Computed values

| formula | space group | method | result | lab value |
|---|---|---|---|---|
| Bi₂Se₃ | C2/m, #12 | r²SCAN+rVV10 | volume 30.4 Å³ per atom | Bi2Se3 (R-3m): volume = 28.38 Å³/atom (diffraction) |
| Zn2AsBr | R3m | PBEsol+D3(BJ) | energy of formation -0.23 eV per atom | - |